{"formula": "monoclinic Mn3SiS2F6", "sg": "C2", "xc": "r2SCAN+U and HSE06", "11 component of the elastic stiffness tensor in Voigt notation [GPa]": 70.4, "12 component of the elastic stiffness tensor in Voigt notation [GPa]": 61.4, "13 component of the elastic stiffness tensor in Voigt notation [GPa]": 49.0, "22 component of the elastic stiffness tensor in Voigt notation [GPa]": 86.6, "23 component of the elastic stiffness tensor in Voigt notation [GPa]": 49.7, "33 component of the elastic stiffness tensor in Voigt notation [GPa]": 109}
{"formula": "orthorhombic Ni3Al", "sg": "Cmmm", "xc": "MS-B86bl", "density of states within about 0.2 eV of the Fermi energy [states/eV per atom]": 0.790}
{"formula": "orthorhombic GeAs2", "sg": "Pbam", "xc": "HSE06 + SOC", "thermoelectric power of the undoped crystal at 600 K with density-of-states scattering [μV K⁻¹]": -913, "thermoelectric power of the undoped crystal at 900 K with density-of-states scattering [μV K⁻¹]": -558}
{"formula": "rhombohedral CsK2VCl6", "sg": "R3", "xc": "r2SCAN+U+rVV10 shifted to the HSE06 gap", "energy at which direct absorption first reaches 1 per micrometre [eV]": 3.25, "calculated absorption onset energy minus bandgap [eV]": 0.11, "energy at which direct absorption first reaches 10 per micrometre [eV]": 4.50, "direct absorption coefficient at 589 nm [per μm]": 0.00, "theoretical maximum power conversion efficiency of a 0.5 μm thick solar cell from direct absorption [%]": 0.4}
{"formula": "cubic MgTi2O4", "sg": "Fd-3m", "case": "+2% strain applied along the [001] axis", "xc": "PBEsol", "lowest ω_opt(Γ) (< 0 if imaginary) [1/cm]": 168.8}
{"formula": "rhombohedral AcAgSeS", "sg": "R-3m", "xc": "r2SCAN+rVV10", "average volume of silver atoms by Bader partitioning [Å3]": 22.8, "average volume of actinium atoms by Bader partitioning [Å3]": 24.6, "average volume of selenium atoms by Bader partitioning [Å3]": 30.5, "average volume of sulfur atoms by Bader partitioning [Å3]": 30.2}
{"formula": "monoclinic Tl3WF6", "sg": "C2/m", "xc": "r2SCAN+U", "density of states effective mass for electrons [mₑ]": 0.96, "300 K effective density of conduction-band states N_C [cm^-3]": 2.4e+19, "separation between the lowest conduction band and the next one of the same spin [eV]": 1.00, "energy offset to the CBM of the other spin channel [eV]": 0.08, "m_h [mₑ]": 5.2, "valence band DOS mass [mₑ]": 3.4}
{"formula": "Ca3Pd2In3Ge", "sg": "P-62m", "xc": "r2SCAN", "K_0 [GPa]": 60}
{"formula": "PdPt2BiTe", "sg": "P21/m", "xc": "rMS-RPBEl", "ΔH_f [eV per atom]": -0.18}
{"formula": "triclinic Na6MnF12", "sg": "P-1", "xc": "r2SCAN+U", "separation between the lowest conduction band and the next one of the same spin [eV]": 0.26, "valence band DOS mass [mₑ]": 18, "hole effective density of states (Nv) at 300 K [cm^-3]": 1.8e+21}
{"formula": "Ca4AlSi3", "sg": "Pmm2", "xc": "r2SCAN", "unscreened Drude plasma energy [eV]": 2.42, "minimum unscreened plasma energy over polarizations [eV]": 0.70, "lowest plasmon frequency [eV]": 13.06, "solar absorptance of an opaque sample [%]": 59, "VLT (10 nm film) [%]": 33, "width of the hyperbolic frequency range [eV]": 0.40}
{"formula": "cubic Y2O3", "lab value": "bulk modulus 145 GPa", "xc": "r2SCAN+U+rVV10", "K_0 [GPa]": 152}
{"formula": "orthorhombic Pa3NpN7", "sg": "Cmcm", "xc": "r2SCAN", "c-axis hole effective mass [mₑ]": 10}
{"formula": "cubic MnInF3", "sg": "Pm-3m", "xc": "r2SCAN+U", "net spin moment [μB per atom]": 0.00}
{"formula": "tetragonal CaNb2Ir2", "sg": "I4/mmm", "xc": "HSE06", "calculated bandgap [eV]": 0.00}
{"formula": "Ni3AuZn", "sg": "C2/c", "xc": "r2SCAN", "ρ [g/cm³]": 11.82, "⟨d_NN⟩ [Å]": 2.534, "cell length a [Å]": 4.433, "lattice parameter b [Å]": 13.08, "lattice parameter c [Å]": 4.454, "lattice angle β of the conventional cell [deg]": 107.4}
{"formula": "monoclinic SnGeSi2O8", "sg": "P2", "case": "neutral Si vacancy (site 1 of 2), relative to the pure elements, supercell of 24 atoms", "xc": "PBEsol+D3", "remark": "doubtful: it includes the strain energy of another functional's geometry", "defect formation energy [eV]": 14.24}
{"formula": "orthorhombic MgTe", "sg": "Pmmn", "case": "for T = 300 K", "xc": "r2SCAN+rVV10", "median velocity of phonons carrying heat along the worst-conducting direction [km s⁻¹]": 0.80, "median phonon scattering time for heat-carrying modes in the direction of poorest heat conduction [ps]": 20}
{"formula": "Sc4NIBr4", "sg": "C2/m", "xc": "HSE06", "calculated electronic band gap E_g with SOC included [eV]": 0.00}
{"formula": "tetragonal AgGa14Al", "sg": "P4/mmm", "xc": "r2SCAN", "intensity reflection coefficient at 450 nm [%]": 92, "intensity reflection coefficient at 550 nm [%]": 92, "intensity reflection coefficient at 633 nm [%]": 92, "intensity reflection coefficient at 650 nm [%]": 92}
{"formula": "Zr2MoGa", "sg": "P4/mmm", "xc": "r2SCAN", "EFG tensor eigenvalue V_zz for Zr [×10²¹ V/m²]": 4.99, "(V_xx − V_yy)/V_zz at the Zr site": 0.34, "unsigned quadrupole coupling constant (QCC) of Zr [MHz]": 21.2, "maximum zirconium nuclear quadrupole resonance (NQR) frequency [MHz]": 6.23, "EFG tensor eigenvalue V_zz for Mo [×10²¹ V/m²]": -3.12, "(V_xx − V_yy)/V_zz at the Mo site": 0.00}
{"formula": "orthorhombic K2PuCl5", "sg": "Pnma", "xc": "r2SCAN+U", "absolute local spin moment on Pu including SOC [μB]": 4.58, "total spin magnetization with SOC [μB per formula unit]": 4.86}
{"formula": "triclinic C13H12N2O3", "sg": "P-1", "xc": "r2SCAN+rVV10", "energy above the hull (EAH) [meV atom⁻¹]": 219, "crystal binding energy relative to isolated atoms [eV per atom]": 5.08, "ρ [g/cm³]": 1.52}
{"formula": "tetragonal VGa3", "sg": "I4/mmm", "xc": "HISS", "lowest ω_opt(Γ) (< 0 if imaginary) [1/cm]": 137.2}
{"formula": "(0001)-oriented rhombohedral CaIrO3 surface", "sg": "R-3", "case": "film thickness 4.8 Å", "xc": "r2SCAN", "surface energy σ [J m-2]": 0.90}
{"formula": "Ir0.067B0.933As", "sg": "F-43m", "case": "random substitutional alloy", "xc": "r2SCAN", "mean first-shell distance R for B–As pairs [Å]": 2.08, "mean first-shell distance R for Ir–As pairs [Å]": 2.31}
{"formula": "double perovskite Sr2CuTeO6", "lab value": "ordered moment 0.69 μB (for Cu, at 1.5 K, by neutron diffraction)", "xc": "HSE06", "maximum local magnetic moment [μB]": 0.77, "magnetisation μ_0M [T]": 0.00, "energetic preference for ferromagnetism over the lowest-lying alternative ordering [meV per magnetic atom]": -5}
{"formula": "SrCaZnN2", "sg": "I4mm", "xc": "r2SCAN shifted to the HSE06 gap", "refractive index at 589 nm (E ⊥ c)": 2.34, "refractive index along the c axis at 589 nm": 3.17}
{"formula": "orthorhombic Ba2MnAlN3", "sg": "Cmce", "xc": "r2SCAN", "calculated bandgap [eV]": 0.56}
{"formula": "tetragonal GdMoO4", "sg": "I41/amd", "xc": "HSE06", "remark": "doubtful: it includes the strain energy of another functional's geometry", "ΔH_f [eV per atom]": -2.60}
{"formula": "orthorhombic CaGaSi", "sg": "Pmmm", "xc": "r2SCAN", "density of states within about 0.2 eV of the Fermi energy [states/eV per atom]": 0.312, "isotropically averaged Drude plasma energy [eV]": 4.305, "product of resistivity and electron mean free path, averaged over directions [10⁻¹⁶ Ω m²]": 19.56}
{"formula": "SnS2 (0001) (P-3m1) on Zn2V2O7 (021) (C2/m)", "xc": "r2SCAN+rVV10", "W_sep [J m-2]": 0.207, "shortest film–substrate distance [Å]": 2.79, "interface dipole Δ [eV]": -0.167}